DFT results

- NbAl intermetallic in P4/mmm, No. 123: r²SCAN magnetization M 0.0 Bohr magnetons per atom
- ScTiNi4Al2 intermetallic in P4/mmm, No. 123, same cell size and shape as ScTiCu4Al2: r²SCAN average nearest-neighbor distance 2.595 angstrom, Ni-site bond length averaged over the 14 nearest neighbours 2.802 angstrom
- LiCo5S8 (lithium cobalt sulfide) in F-43m, No. 216, T/K = 600: r²SCAN (remark: metallic, and in good metals electrons carry most of the heat; the lattice part leaves out scattering by electrons, so may be too high) lattice thermal conductivity 8.7 W m-1 K-1, isotopically pure κ_ph 8.8 W m-1 K-1, lattice thermal conductivity including grain-boundary scattering (100 nm grains) 5.0 W m-1 K-1, lattice thermal diffusivity (D_lat) 3.4 mm²/s, C_V 2.59 MJ/(m³ K), anharmonic linewidth/frequency (heat-capacity-weighted, %) 2.9
- HfS2 (hafnium sulfide) in P6_3/mmc, No. 194, tantalum at the hafnium position: HSE (remark: further charges may be stable) (+/0) defect level above the top of the valence band 1.37 eV, (+/0) defect level below the bottom of the conduction band 0.51 eV
- NbRuAs (niobium ruthenium arsenide) in Pnma, No. 62: r²SCAN electric field gradient V_zz at Nb -5.93 ×10²¹ V/m², niobium electric field gradient (EFG) asymmetry parameter 0.36, Nb quadrupolar coupling magnitude 45.9 MHz, highest NQR transition frequency for Nb 7.57 MHz, electric field gradient V_zz at Ru -1.16 ×10²¹ V/m², ruthenium electric field gradient (EFG) asymmetry parameter 0.39
- PtSi (011) [Pnma] on a Sr3SiO5 (100) [P4/ncc] substrate: r²SCAN+rVV10 with HSE06 band edges (remark: this method failed a lab check: a barrier's change between two metals on one substrate) E_c − E_F at the interface 2.25 eV, E_F − E_v at the interface 3.37 eV
- BaSr2In2O6 in I4/mmm: r²SCAN density of states effective mass for electrons 0.39 m₀, CB effective density of states at 300 K 6.2e+18 cm⁻³, energy separation to the next conduction band 1.71 eV, effective hole mass 0.94 m₀, density of states effective mass of holes 2.3 m₀, VB effective density of states at 300 K 8.6e+19 cm⁻³
- Y5W4Mo2O26 (yttrium tungsten molybdenum oxide) in P-1, No. 2: r²SCAN+U calculated density 5.57 g/cm3, energy relative to competing phases 66 meV/atom
- Ag2HfF6 in P21/c: r²SCAN stiffness coefficient c11 24.8 GPa, stiffness coefficient c12 19.4 GPa, stiffness coefficient c13 13.3 GPa, stiffness coefficient c22 29.0 GPa, stiffness coefficient c23 17.8 GPa, stiffness coefficient c33 20.2 GPa
- Zn5SeS4 in P3m1, at 300 K: r²SCAN third-order anharmonic force in classically sampled thermal configurations as a percent of the harmonic force 21, percent of heat-carrying phonon scattering due to four-phonon processes 13
- Ba2PdAu3Zn4 intermetallic in P-4m2, No. 115: r²SCAN Re ε_r at 633 nm wavelength -9.4, absorptive part ε_2 of the complex permittivity for 633 nm light 13
- Zr5NiSn3 intermetallic in P6_3/mcm, No. 193: r²SCAN formation energy from the elements -0.6 eV atom⁻¹
- Nb3W3Mo2 intermetallic in Immm, No. 71: r²SCAN electric field gradient V_zz at Mo -1.06 ×10²¹ V/m², molybdenum electric field gradient (EFG) asymmetry parameter 0.36, Mo quadrupolar coupling magnitude 0.566 MHz, highest NQR transition frequency for Mo 0.166 MHz
- Ru3GaGe2 in P-6m2: r²SCAN+SOC (remark: doubtful: it includes the strain energy of another functional's geometry) relative energy vs. the P6/mmm ordering with 60% heteroatomic pairs 86.69 meV/atom
- Co3V2O8 (cobalt vanadium oxide) in Cmc2_1, No. 36: r²SCAN+U calculated energy gap 2.4 eV
- Hf3Fe2Ga4 intermetallic in C2/m, No. 12: r²SCAN hafnium 5d density of states at the Fermi energy per eV per hafnium atom 0.53, iron 3d density of states at the Fermi energy per eV per iron atom 0.60, gallium 4s density of states at the Fermi energy per eV per gallium atom 0.010, gallium 4p density of states at the Fermi energy per eV per gallium atom 0.13
- Al2SnO5 (aluminum tin oxide) in Cmcm, No. 63: r²SCAN E_hull 98 meV/atom, cohesive energy 5.75 eV atom⁻¹, calculated density 4.79 g/cm3, heat of formation with spin-orbit effects included -2.668 eV atom⁻¹
- Al2GeO4 in Ama2, No. 40: r²SCAN one-dimensional rms displacement of Al atoms at 0 K 0.045 angstrom, one-dimensional rms displacement of Ge atoms at 0 K 0.041 angstrom, one-dimensional rms displacement of O atoms at 0 K 0.059 angstrom
- Pb2MnAlO2(BO3)2 in P2_1/c, No. 14: HSE calculated energy gap 3.0 eV
- VMnCoRu intermetallic in F-43m, No. 216: r²SCAN ruthenium 4d occupation number per atom 7.4, normalized first moment of the occupied Ru 4d projected density of states about E_F -3.04 eV
- Ag3O in P-31m: r²SCAN energy of the highest-frequency phonon mode 50 meV
- Ag2TiSe3 in C2/m: r²SCAN calculated density 6.22 g/cm3, energy relative to competing phases 61 meV/atom, cohesive energy 3.66 eV atom⁻¹
- TiCrIrGa intermetallic in F-43m, No. 216: r²SCAN with spin–orbit coupling magnetic anisotropy constant K 1.16 MJ/m³, magnetic anisotropy energy (MAE) 0.41 meV per magnetic atom
- MoPtCu intermetallic in P-6m2, No. 187: r²SCAN+SOC calculated energy gap 0.0 eV
- NbMoS3Se in P3m1, No. 156, -1.5% uniaxial deformation along [11-20]: HSEsol calculated energy gap 0.0 eV
- beta-SrCN2 in R-3m: GGA-PBEsol a-axis lattice constant 3.944 angstrom, cell parameter along the c axis 15.032 angstrom; vs measured: a = 3.973, c = 15.028 Å (293 K, diffraction)
- Hf3Pt3Zn2 intermetallic in P6_3/mcm, No. 193: r²SCAN formation energy from the elements -0.9 eV atom⁻¹
- RhSbP in P2_1/c, No. 14, oxygen at the phosphorus position: r²SCAN with HSE06 band edges (+/0) defect level above the top of the valence band 0.43 eV, (+/0) defect level below the bottom of the conduction band 0.30 eV, (0/-) defect level above the top of the valence band 0.44 eV, (0/-) defect level below the bottom of the conduction band 0.29 eV
- ThTiPt4Al2 intermetallic in R-3m, No. 166: r²SCAN unscreened Drude plasma frequency ħω_p 2.32 eV, minimum unscreened plasma energy over polarizations 1.58 eV, lowest bulk plasmon energy 14.17 eV, −Re(ε)/Im(ε) at a wavelength of 633 nm 0.07, solar absorptance α_s (opaque) 41 %, visible light transmittance of a 10 nm film 23 %
- Mg14MnTiO16 in Pmmm: r²SCAN mean Mn spin moment together with the spin it induces in its surroundings 4.88 Bohr magnetons, mean Ti spin moment together with the spin it induces in its surroundings 1.88 Bohr magnetons
- Sc3US6 in P21/m: r²SCAN m_h* along b 2.9 m₀, hole effective mass at 10 degrees from the direction perpendicular to the ab plane 3.6 m₀, hole effective mass at 10° from the a axis 8.5 m₀
- Ta2NiBe16 in R3m, (10-11) surface, no spin: r²SCAN E_surf 2.8 J m-2